In the lab, KZnP (P63/mmc) shows a volume of 24.48 Å³/atom (diffraction). Within DFT-r2SCAN, KZnP [No. 194] is found to have an average volume per atom of 24.1 A^3/atom.
Within r2SCAN with the coupling to phonons, Li5CuSi2 [No. 115] is found to have a γ (r2SCAN) of 6.99 mJ/(mol K²).
Within DFT-PBE, a sheet of InSbSe2Te (on the lattice of BiSbSe2Te) (remark: doubtful) is found to have an electron affinity χ of 5.04 eV.
Mn2O(SO4) [I41/amd] (double counting: following, kelvin: 600) was studied in PBEsol+DMFT at 600 K, where its minimum of the magnetic-ion character at the VBM and at the CBM (DMFT, 0 if gapless or if the gap is set by a wide band) equals 0.0 %.
In2GaN3 [P-3m1] (+2% biaxial strain in the (0001) plane) was studied in MACE-MPA-0 (machine-learned potential) (remark: without LO-TO splitting), where its highest-frequency Γ mode without LO–TO splitting equals 495 cm^-1.
As measured, Ba2MgWO6 (Fm-3m) at ambient pressure has a = 8.098 Å. Within DFT-PBEsol, double perovskite Ba2MgWO6 [Fm-3m] (at 2.5 GPa) is found to have a unit-cell parameter a of 8.041 angstrom, a volumetric mass density of 7.395 g cm⁻³, an average nearest-neighbour interatomic distance of 2.129 angstrom, a shortest center-to-vertex distance in the Ba coordination polyhedron of 2.844 angstrom, a d_max from Ba to its first coordination shell of 2.844 angstrom and a relative volume change of -1.741 %.
LaCeCu2Sn2 [No. 164] (SL with (m, n) = (1, 1)) was studied in DFT-PBEsol, where its formation enthalpy equals -0.52 eV atom⁻¹.
Within GW (G0W0 from PBE), Ca3PCl3 perovskite is found to have a theoretical bandgap of 3.45 eV.
NaRa7Pt [I4mm] was studied in PBEsol with the coupling to phonons, where its Sommerfeld coefficient equals 24.99 mJ/(mol K²).
Experiment gives CsPbCl3 (Pm-3m) a volume of 35.22 Å³/atom (diffraction). Within DFT-PBE, orthorhombic CsPbCl3 [Pnma] is found to have an average volume per atom of 35.6 A^3/atom.
Within DFT-PBEsol, ScYN2 [R3m] is found to have a volumetric mass density of 4.205 g cm⁻³, an average nearest-neighbour interatomic distance of 2.128 angstrom, a unit-cell parameter a of 3.561 angstrom, a c-axis lattice parameter of 17.46 angstrom and an Y-site bond length averaged over the 4 nearest neighbours of 2.230 angstrom.
Within r2SCAN with spin-orbit coupling, HfSe2S [P21/m] is found to have a spin-orbit split-off energy Δ_SO (r2SCAN) of 0.156 eV, a VB-edge spin splitting Δ_v from r2SCAN of 0.000 meV, a r2SCAN-calculated Rashba SOC parameter α of the VB edge of 0.00 eV Å, a CB-edge spin splitting Δ_c from r2SCAN of 0.000 meV and a r2SCAN Rashba coefficient α_R at the CBM of 0.00 eV Å.